{"formula": "B2 RuGa", "xc": "GGA-PBE", "formation energy [eV per atom]": -0.26, "experiment": "formation enthalpy -70.8 kJ/mol, or -0.367 eV per atom (by direct synthesis calorimetry)"}